First-principles data

Sr₂AgGaI in R3m, rhombohedral by DFT (PBEsol) -> resistivity ρ at 300 K 45.9 micro-ohm cm
Hf₂SnB₂ in P6₃/mmc, hexagonal by DFT (r2SCAN) -> resistivity ρ at 300 K 8.3 micro-ohm cm
ordered W₀.₂₅Mo₀.₇₅ in P4/mmm, tetragonal, using the NbMo₃ cell parameters by DFT (PBEsol) -> resistivity ρ at 300 K 6.0 micro-ohm cm
infinite-layer CaCuO₂, biaxially strained by +2% in the (100) plane, cell otherwise fixed by DFT (PBEsol) -> resistivity ρ at 300 K 8.0 micro-ohm cm
LiAgGe in P63/mmc by DFT (PBEsol) -> resistivity ρ at 300 K 21.4 micro-ohm cm
RuO2 in P42/mnm, -1.5% biaxial strain in the (001) plane by DFT (r2SCAN) -> resistivity ρ at 300 K 28.1 micro-ohm cm; vs experimental value: unstrained RuO2 (P42/mnm): resistivity = 40 μΩ cm (298 K)
L12 Pt₃In in Pm3̄m, cubic, biaxially strained by -1.5% in the (001) plane, cell otherwise fixed by DFT (PBEsol) -> resistivity ρ at 300 K 17.3 micro-ohm cm
hexagonal close-packed Os, under 3 GPa by DFT (PBEsol) -> resistivity ρ at 300 K 6.7 micro-ohm cm; vs experimental value: Os (hexagonal, P63/mmc) at ambient pressure: resistivity = 9.5 μΩ cm (298 K)
shandite-type Ni3Sn2S2 in R-3m, at 5 GPa by DFT (PBEsol) -> resistivity ρ at 300 K 33.3 micro-ohm cm; vs experimental value: Ni3Sn2S2 (R-3m) at ambient pressure: resistivity = 40 μΩ cm (polycrystal, 98% dense, 300 K, Linseis LSR3-800)
ZrTiC in R3m, rhombohedral by DFT (PBEsol) -> resistivity ρ at 300 K 22.7 micro-ohm cm
C54-TiSi₂, +0.75% strain applied along the [010] axis by DFT (PBEsol) -> resistivity ρ at 300 K 11.2 micro-ohm cm; vs experimental value: unstrained TiSi2 (Fddd): resistivity = 18 μΩ cm (298 K)
L12 MgAg₃ in Pm3̄m, cubic, -0.8% (001) biaxial strain by DFT (PBEsol) -> resistivity ρ at 300 K 3.0 micro-ohm cm
Zr₅C₃S in P6₃mc, hexagonal by DFT (r2SCAN) -> resistivity ρ at 300 K 38.8 micro-ohm cm
fcc Li, +3.6% (110) biaxial strain by DFT (PBEsol) -> resistivity ρ at 300 K 9.1 micro-ohm cm; vs experimental value: unstrained Li (Im-3m): resistivity = 9.47 μΩ cm (298 K)
WC-type MoP by DFT (r2SCAN) -> resistivity ρ at 300 K 11.1 micro-ohm cm
NaZnGe in P4/nmm, tetragonal, using the NaAlGe cell parameters by DFT (PBEsol) -> resistivity ρ at 300 K 33.9 micro-ohm cm
BaAlSi in P6̄m2, hexagonal, using the BaAlGe cell parameters by DFT (r2SCAN) -> resistivity ρ at 300 K 79.6 micro-ohm cm
KIr₂P₂ in I4/mmm, tetragonal by DFT (r2SCAN) -> resistivity ρ at 300 K 22.2 micro-ohm cm
phi-AgIn₂ in I4/mcm, tetragonal, +1% (001) biaxial strain by DFT (r2SCAN) -> resistivity ρ at 300 K 14.2 micro-ohm cm
HfMoCN in P3m1, trigonal by DFT (PBEsol) -> resistivity ρ at 300 K 39.1 micro-ohm cm